First-principles data

[HSE06] La₂MgRh₀.₅Ti₀.₅O₆ [P2₁/c], random solid solution: computed electronic band gap = 1.57 eV
[r2SCAN+rVV10] Tl3Bi3NpS8 [R-3m]: mean Bader charge on thallium atoms = 0.63 e, mean Bader charge on bismuth atoms = 1.36 e, mean Bader charge on neptunium atoms = 2.01 e, mean Bader charge on sulfur atoms = -1.00 e
[r2SCAN+rVV10] triclinic Cl₆HPa [P1̄]: ΔEf = -1.75 eV/atom
[r2SCAN] triclinic O₁₃S₂Te₂Yb₂ [P1̄]: computed direct gap Eg^dir = 0.90 eV, computed band gap with SOC = 0.70 eV
[r2SCAN] tetragonal Ag₂RuY₂ [I4/mmm]: modulus of rigidity = 41.6 GPa, Young's modulus (Y) = 109 GPa, Poisson's ratio ν = 0.31, D_calc = 7.98 g/cm³, bulk modulus −V(∂P/∂V) = 95.0 GPa, universal anisotropy = 0.16
[r2SCAN+rVV10] rhombohedral CdI₈Na₃Rb₃ [R3̄m]: magnitude of e²qQ/h at the Na site = 0.428 MHz, highest ν_NQR(Na) = 0.218 MHz, principal component of the electric field gradient at the cadmium site = 0.76 ×10²¹ V/m², asymmetry parameter η of the Cd EFG tensor = 0.00
[r2SCAN+rVV10] tetragonal Nb₅Se₄(110)/tetragonal Ba₂ZrS₄(001) interface: closest atomic contact across the interface = 2.60 Å, interface dipole potential = 0.37 eV
[r2SCAN+rVV10] cubic PdSb₂(100)/tetragonal TeO₂(101) interface (remark: this method failed a lab check: work of separation): W_sep = 0.36 J m⁻²
[r2SCAN] tetragonal FeNi₂ [I4₁/amd]: net magnetization = 1.57 T, Fermi-level spin polarization = -71 %; vs experiment: FeNi2 (alloy, Fm-3m): saturation moment per atom 1.444 μB (2 K, SQUID)
[r2SCAN with HSE06 band edges] triclinic CeHf₃O₈ [P1̄], oxygen self-interstitial (Oᵢ), growth conditions giving the lowest defect formation energy: E_f(q = 0, EF = E_VBM) = 2.27 eV, E_f(q = -1, EF = E_VBM) = 4.85 eV, E_f(q = -2, EF = E_VBM) = 6.53 eV
[r2SCAN] triclinic GdHf₆NbO₁₆ [P1]: ΔEf = -3.66 eV/atom
[r2SCAN] orthorhombic PuS₃Sc [Pnma]: formation energy relative to the convex hull = 11 meV/atom, cohesive energy Ec = 5.40 eV/atom, D_calc = 5.83 g/cm³, formation energy with SOC = -2.157 eV/atom
[r2SCAN] orthorhombic MgS₂Zn [Pna2₁]: principal component of the electric field gradient at the magnesium site = 0.15 ×10²¹ V/m², asymmetry parameter η of the Mg EFG tensor = 0.60, magnitude of e²qQ/h at the Mg site = 0.722 MHz, highest ν_NQR(Mg) = 0.204 MHz, principal component of the electric field gradient at the zinc site = 0.15 ×10²¹ V/m², asymmetry parameter η of the Zn EFG tensor = 0.29
[r2SCAN] hexagonal Ga₃Sb₃Zr₁₀ [P6̄2m]: principal component of the electric field gradient at the gallium site = 6.10 ×10²¹ V/m², asymmetry parameter η of the Ga EFG tensor = 0.73, magnitude of e²qQ/h at the Ga site = 25.2 MHz, highest ν_NQR(Ga) = 13.7 MHz, principal component of the electric field gradient at the antimony site = 10.0 ×10²¹ V/m², asymmetry parameter η of the Sb EFG tensor = 0.87
[r2SCAN] hexagonal Fe₃Y [P6₃/mmc]: modulus of rigidity = 54.3 GPa, Young's modulus (Y) = 140 GPa, Poisson's ratio ν = 0.29, D_calc = 6.74 g/cm³, bulk modulus −V(∂P/∂V) = 111 GPa, universal anisotropy = 0.09
[r2SCAN] La4CoGa12 [Im-3m]: La 5d PDOS per atom integrated over occupied states = 2.5, normalized first moment of the occupied La 5d projected density of states about EF = -2.47 eV, La 4f PDOS per atom integrated over occupied states = 0.2, normalized first moment of the occupied La 4f projected density of states about EF = -1.44 eV, Co 3d PDOS per atom integrated over occupied states = 7.9, normalized first moment of the occupied Co 3d projected density of states about EF = -1.49 eV